DFT results

Compound, Space group, Case, Functional, Remark, Calculated band gap [eV], measured
Y4N2Te2Se, C2/m, -, DFT-r2SCAN, -, 0.7, -
MgHgZn2Te4 (magnesium mercury zinc telluride), "I-4, tetragonal", -, G0W0 with spin-orbit coupling, -, 1.8, -
MnTl2FCl3, "Immm, orthorhombic", -, DFT-HSE06, not the ground state, 2.9, -
CuGa5Se8 (copper gallium selenide), "P-42m, tetragonal", -, DD-r²SCANH with spin-orbit coupling, -, 1.6, -
C9H18N2O3S, P-1, -, DFT-HSE06, -, 5.9, -
MgAg2SnS4 (magnesium silver tin sulfide), "I222, orthorhombic", -, DFT-r2SCAN, -, 1.2, -
NbTaCTe2, "P3m1, trigonal", -, DFT-HSE06, -, 0.0, -
TiSnTe4, Cmc21, on the lattice of HfSnTe4, vdW-DF2, -, 0.1, -
Sr-Pd-Sn compound Sr2Pd5Sn3, "Ibam, orthorhombic", -, DFT-r2SCAN, -, 0.0, -
MgBeZn4Se6 (magnesium beryllium zinc selenide), "P3m1, trigonal", -, PBE0-1/3, -, 4.0, -
Ba2CaPb3S6 (barium calcium lead sulfide), "C2/m, monoclinic", -, DFT-HSE06, -, 2.4, -
AsSeI, "P2_1/c, monoclinic", -, HSE06+D3, -, 1.9, -
Tl2ICl, "Amm2, orthorhombic", "biaxial ε_∥ = +1%, (001) plane", RS-DDH, -, 2.6, -
α-GeS, -, geometry: r2SCAN-rVV10, DD-RSH-CAM with spin-orbit coupling, -, 1.6, band gap 1.77 eV (298 K)
TaRhNi4, F-43m, -1.5% biaxial strain in the (001) plane, DFT (LDA), -, 0.0, -
cubic SnBaO3, -, -, DFT (LDA), -, 0.8, "band gap 2.99 eV (cubic perovskite, single crystal, 298 K, indirect, melt-grown, undoped, optical absorption)"
NaTcO5As, "C2/c, monoclinic", -, DFT-HSE06, -, 2.6, -
BeZn4S5 (beryllium zinc sulfide), "I-4m2, tetragonal", -, PBEsol0+SOC, -, 4.3, -
CuMnCr4S8 (copper manganese chromium sulfide), "F-43m, cubic", -, DFT-HSE06, -, 0.0, -
beta-As2Te3, -, -, DFT-HSE06, -, 0.5, As2Te3 (C2/m): band gap 1.0 eV (298 K)
Ca4ZnO5 (calcium zinc oxide), "I4, tetragonal", -, DFT-HSE06, -, 4.9, -
LuNpO4 (lutetium neptunium oxide), "R-3m, rhombohedral", -, DFT-HSE06, -, 2.4, -
C10H15N3S8, "P1, triclinic", -, RS-DDH, -, 3.5, -
BiSrO2Cl, "Cmcm, orthorhombic", -, DFT-r2SCAN, -, 3.9, band gap 3.5 eV (powder)